Simulation summary

DFT-r2SCAN gives hexagonal InZnEr in P63/mmc a volume of 21.9 Å³/atom.

DFT-r2SCAN gives monoclinic Cd2BiNa3O6 in C2/m a field gradient Vzz (Bi) of -4.38 ×10²¹ V/m², a field gradient's asymmetry (Bi) of 0.86, a quadrupole coupling size (Bi) of 44.7 MHz, a highest NQR line (Bi) of 6.98 MHz, a field gradient Vzz (Cd) of 5.29 ×10²¹ V/m² and a field gradient's asymmetry (Cd) of 0.19.

DFT-r2SCAN gives tetragonal RuNiZr2Sb2 in I-42d a field gradient Vzz (Sb) of -6.57 ×10²¹ V/m², a field gradient's asymmetry (Sb) of 0.95, a quadrupole coupling size (Sb) of 86.3 MHz and a highest NQR line (Sb) of 23.0 MHz.

HSE06+D3 gives CH6BF4N3 in R3m (at 6 GPa) a computed smallest direct gap of 7.395 eV and a hole mass (harmonic mean over directions) of 2.584 m_e. Measurements on CH6BF4N3 (R3m) at ambient pressure find an optical gap of 6.42 eV (UV transmission cut-off edge).

r2SCAN + SOC predicts that holes in monoclinic BiSe2 in C2/m (remark: The undoped crystal's own electrons and holes change the coefficient by 10 μV/K or more up to 10¹⁸ per cm³ at 600 K and up to 10¹⁹ at 900 K, and the second set's often at heavier doping and lower temperature too. Those values hang on the gap, and on giving electrons and holes the same relaxation time. r2SCAN usually makes a gap too narrow. HSE06 gives these bands a gap of 0.99 eV) has a highest power factor over relaxation time (300 K) of 26 ×10¹⁰ W/(m K² s), a highest power factor over relaxation time (600 K) of 52 ×10¹⁰ W/(m K² s) and a highest power factor over relaxation time (900 K) of 73 ×10¹⁰ W/(m K² s).

HSEsol predicts that cubic ordered Hg0.75Zn0.25S in P-43m (P-42m-type ordering) (remark: doubtful: it includes the strain energy of another functional's geometry) has an energy relative to the P-43m order of 0.043 meV/atom.

r2SCAN+rVV10 with HSE06 band edges predicts that a nitrogen-for-tellurium substitution in monoclinic HfAgCsTe3 in P21/m (Wyck. 2e, frac. coords 0.53 0.25 0.87, defect's lowest-energy growth limit) has a formation energy with Fermi level in mid gap of 0.77 eV.

r2SCAN + SOC predicts that tetragonal MoLa3N5 in I4/mcm (remark: The undoped crystal's own electrons and holes change the coefficient by 10 μV/K or more up to 10¹⁹ per cm³ at 900 K, and the second set's often at heavier doping and lower temperature too. Those values hang on the gap, and on giving electrons and holes the same relaxation time. r2SCAN usually makes a gap too narrow. HSE06 gives these bands a gap of 1.48 eV) has a undoped conductivity over relaxation time (a, 600 K) of 0.0016 ×10¹⁸ per Ω m s, a undoped conductivity over relaxation time (a, 900 K) of 0.068 ×10¹⁸ per Ω m s, a undoped conductivity over relaxation time (c, 600 K) of 0.00041 ×10¹⁸ per Ω m s and a undoped conductivity over relaxation time (c, 900 K) of 0.018 ×10¹⁸ per Ω m s.